With r²SCAN, we obtain for CeNi5 (space group P6/mmm) a total magnetic moment per atom of 0.19 μB/atom.
Calculations on Cr2NiIr2 (space group C2/m) with r²SCAN yield a single-crystal elastic constant C11 of 370 GPa, a single-crystal elastic constant C12 of 172 GPa, a single-crystal elastic constant C13 of 120 GPa, a single-crystal elastic constant C22 of 322 GPa, a single-crystal elastic constant C23 of 153 GPa and a single-crystal elastic constant C33 of 386 GPa.
In the lab, SnS2 (P-3m1) shows a thermal conductivity of 3.45 W/(m K) (nanostructure, 16 nm, in the basal plane, 295 K, microfabricated thermoelectric measurement platform). With r²SCAN, we obtain for SnS2 (space group Fd-3m) (at 300 K) a lattice thermal conductivity of 6.5 W/(m K), an isotopically pure κph of 6.6 W/(m K), a lattice thermal conductivity of a polycrystal with 100 nm grains of 3.3 W/(m K), a lattice thermal diffusivity (D_lat) of 4.1 mm²/s, a constant-volume heat capacity of 1.59 MJ/(m³ K) and a Cv-weighted anharmonic phonon linewidth as % of frequency of 1.9.
Calculations on hexagonal Ti₃Co₂Zn₃ (space group P6̄2m) with r²SCAN yield an average volume per atom of 14.0 Å3/atom.
Calculations on MoRu3 (space group Pmmn) with HSE yield an electronic DOS in a window of about ±0.2 eV centered on the Fermi energy of 0.751 states/eV per atom.
With HSE, we obtain for triclinic Mn₃Fe₄V₆O₂₄ (space group P1̄) a maximum magnitude of the atomic-sphere moment μ(Mn) of 4.16 μ_B and a maximum magnitude of the atomic-sphere moment μ(Fe) of 4.00 μ_B.
With r2SCAN+U, we obtain for TlNi(CO3)2 (space group R-3) an electron effective mass m* of 2.80 mₑ.
Calculations on tetragonal AuAlSiO₄ (space group I4̄) with HSEsol yield an average volume per atom of 13.3 Å3/atom.
With r²SCAN, we obtain for rhombohedral CuNi₆S₈ (space group R3̄) a modulus of the nickel nuclear quadrupole coupling e²Qq/h of 20.9 MHz and a highest zero-field quadrupole resonance frequency of the Ni nuclei of 10.6 MHz.
Calculations on Cu2PtRe3N6 (space group P-62m) with r²SCAN yield a mass density of 12.31 g/cm³, a cohesion energy of 5.55 eV/atom and a total density of states (TDOS) at EF of 0.228 per eV per atom.
With r²SCAN, we obtain for tetragonal FrSr₂Ta₃O₁₀ (space group P4/mmm) a ΔE_hull of 0.0 meV per atom, a mass density of 7.55 g/cm³ and a formation energy per atom including spin-orbit coupling of -3.178 eV/atom.
Calculations on cubic Li₄(BH₄)(NH₂)₃ (space group I2₁3) with r²SCAN yield an average Li Bader charge of 0.89 e, an average B Bader charge of 1.78 e, an average N Bader charge of -1.51 e and an average H Bader charge of -0.08 e.